DFT-PBEsol run on Sn2Ge8SeS5Te4 (Amm2) finished: cell volume per atom = 23.7 Å³/atom
vdW-DF3-opt2 run on Pb2TeBr2 (R-3m) finished: cell volume per atom = 34.8 Å³/atom
DFT-r2SCAN run on platinum copper germanide (Pt4Cu3Ge) (I4/mmm) finished: cell volume per atom = 13.7 Å³/atom
DFT-r2SCAN run on intermetallic ScRhIr6 (Fm-3m) finished: cell volume per atom = 14.5 Å³/atom
DFT-r2SCAN run on intermetallic CoRhIr (P3m1) finished: cell volume per atom = 13.1 Å³/atom
r2SCAN+U run on manganese tungsten oxide (Mn3WO6) (R-3) finished: cell volume per atom = 11.9 Å³/atom; vs experiment: volume 11.96 Å³/atom (diffraction)
DFT-r2SCAN run on CsB3O5 (P212121) finished: cell volume per atom = 13.7 Å³/atom; vs experiment: volume 13.35 Å³/atom (diffraction)
r2SCAN+U run on YbMn(PO4)2 (P-1) finished: cell volume per atom = 11.8 Å³/atom